DFT results

* Cd16Zn16Se31S in Imm2: HSEsol ΔHf -0.78 eV per atom
* Re7Os in P-6m2: SG4 ΔHf -0.03 eV per atom
* AuZn2Al in I-4m2: r²SCAN ΔHf -0.11 eV per atom
* CoPd2Al2 in Cmmm: r²SCAN ΔHf -0.63 eV per atom
* HfZrTaTe6 in R3: PET-OMAD-S (machine-learned potential) (remark: doubtful: it includes the strain energy of another functional's geometry) ΔHf -0.67 eV per atom
* Ba3Au in P4/mmm: r²SCAN ΔHf -0.40 eV per atom
* InGeO in C2/m: r²SCAN ΔHf -1.02 eV per atom
* Na2SrMgBi2 in Pmc2_1: r2SCAN+rVV10 ΔHf -0.73 eV per atom
* NiScO2 in R-3m: r2SCAN+U ΔHf -2.48 eV per atom
* Co4PtMn3 in R3m: GGA-PBEsol (remark: doubtful) ΔHf 0.09 eV per atom
* ordered Sn0.1Ge0.9 in R3m: HSE06 ΔHf 0.03 eV per atom
* CuAu6 in R-3m: r²SCAN ΔHf 0.02 eV per atom
* InRhF6 in C2/m, atomically thin sheet, 1 layer: PET-MAD-S 1.6+D3(BJ) (machine-learned potential) ΔHf -2.18 eV per atom
* InSb3Se6 in P2_1/m: r2SCAN+rVV10 ΔHf -0.38 eV per atom
* ScHf8Mo4Sn3B20 in P-3m1: r²SCAN ΔHf -0.81 eV per atom
* enargite-type Cu3SbS4: PET-OMAD-S (machine-learned potential) ΔHf -0.26 eV per atom [measured: Cu3SbS4 (I-42m): formation enthalpy -248 kJ/mol (powder, 298 K, EMF)]
* Cs3Li2UBr9 in P-3m1: r2SCAN+U ΔHf -1.87 eV per atom
* Ru2CuAl in P4/mmm: GGA-PBEsol ΔHf -0.11 eV per atom
* Ti4CuGa5 in P4/m: GGA-PBEsol ΔHf -0.46 eV per atom
* VZnC in P2/m: r²SCAN ΔHf -0.33 eV per atom
* RbNp2S4 in P2/m: r2SCAN+rVV10 ΔHf -1.89 eV per atom
* RbKReF6 in P-31c: r²SCAN ΔHf -2.73 eV per atom
* CaPd2SnSi in I4mm: rMS-RPBEl (remark: doubtful: it includes the strain energy of another functional's geometry) ΔHf -0.71 eV per atom
* NbPtAg3Pd in C2/m: r²SCAN ΔHf -0.07 eV per atom
* Fe11Co2Pt3 in Pm-3m: r²SCAN ΔHf -0.18 eV per atom
* Ca2Zn7Ga in P-4m2: r²SCAN ΔHf -0.29 eV per atom
* TlCdVF6 in Imma: r2SCAN+U ΔHf -2.69 eV per atom
* L12 Cu3Au: revTPSS ΔHf -0.03 eV per atom [measured: formation enthalpy -26.8 kJ/mol (L12)]
* LiH4AsCO3 in P2_1/c: LDA (remark: doubtful: it includes the strain energy of another functional's geometry) ΔHf -1.11 eV per atom
* TiSnSSe3 in Cm: r2SCAN+rVV10 ΔHf -0.86 eV per atom
* Cr5Si in Cmmm: GGA-PBEsol ΔHf -0.20 eV per atom
* LiCdWF8 in I-4: r2SCAN+U ΔHf -2.79 eV per atom